Simulation summary

Crystal	Symmetry	System	Functional	Remark	Theoretical bandgap energy [eV]	observed
Sr₂BeGe₂O₇	P4̄2₁m, No. 113	-	HSE	-	5.59	-
Pu₂NSCl₂	Pmc2₁, No. 26	-	r2SCAN+rVV10	-	0.10	-
TaPtSe₃Te	Cm, No. 8	biaxially strained by -2.4% in the (100) plane	vdW-DF-cx	-	0.00	-
Cs₂CuNbTe₄	Fddd, No. 70	-	r²SCAN	-	1.02	-
GaGeSe₃	P3̄1m, No. 162	-	HSE	-	1.30	-
Cd₅SnS₄Te₂	P3m1, No. 156	-	HSE	-	0.93	-
Ga2Al3P4As	Imm2	at 8 GPa	RS-DDH	-	2.04	-
C5H7N3O3	P21/c	at 2 GPa	r2SCAN+D3(BJ)	-	2.12	-
BeAl₂Se₄	I4̄2m, No. 121	-	DD-r2SCANH with spin-orbit coupling	-	3.79	-
AlMoO₄	C2/m, No. 12	-	HSE	-	2.17	-
Dy₂Co₇B₃	P6/mmm, No. 191	-	r²SCAN	4f levels left out	0.00	-
olivine-type lithium zinc bromide	-	-	r²SCAN	-	4.52	-
Cr₅(PO₄)₄	P1̄, No. 2	-	HSE	-	2.80	-
MgYScAu₂	I4̄m2, No. 119	-	HSE	-	0.00	-
AgSr₂LaSe₄	P2/m, No. 10	in the NaSr₂LaSe₄ lattice	HSE	-	1.93	-
SrCuHg₂F₈	P1̄, No. 2	-	r²SCAN	-	1.87	-
KC2S2	I4/mmm	-	HSE12	-	2.52	-
Y₄TeSe₅	C2/m, No. 12	-	HSE	-	0.83	-
vanadium digermanide (VGe₂)	I4/mmm, No. 139	applied [001]–[110] shear of +5.4%	HSE12s+SOC	-	0.00	-
K₂UTiS₆	Cm, No. 8	-	HSE	-	0.92	-
CoPtSi4	P4/mmm	at 6 GPa	HISS+SOC	-	0.00	-
C₂H₇O₈P₂Yb	P1̄, No. 2	-	HSE	-	4.15	-
gadolinium aluminate (GdAlO₃)	R3̄c, No. 167	-	HSE	-	6.57	GdAlO3 (Pnma): optical gap 7.08 eV (host exciton energy)
MgGeO3	R3	R3 order with 88% unlike pairs	MGGAC	-	4.04	MgGeO3 (Pbca): optical gap 5.68 eV (polycrystal, 295 K, diffuse reflectance)
wurtzite magnesium sulphide	P6₃mc, No. 186	-	DD-r2SCANH	-	5.70	-
CaCu₂GeSi	I4mm, No. 107	-	r²SCAN	-	0.00	-
CsAgF3	I4/mmm	-	HSE	-	1.31	-
Cr2O5	P212121	-	HSE	-	1.74	-
BaCa₂O₃	P3̄m1, No. 164	-	r²SCAN	-	2.90	-
IrAgCuGa	F4̄3m, No. 216	-	HSEsol+SOC	-	0.00	-
gallium vanadate (GaVO₄)	P3₁21, No. 152	-	r²SCAN	-	3.86	-
Nb₂O₃(SO₄)₂	R32, No. 155	-	HSE	-	3.76	-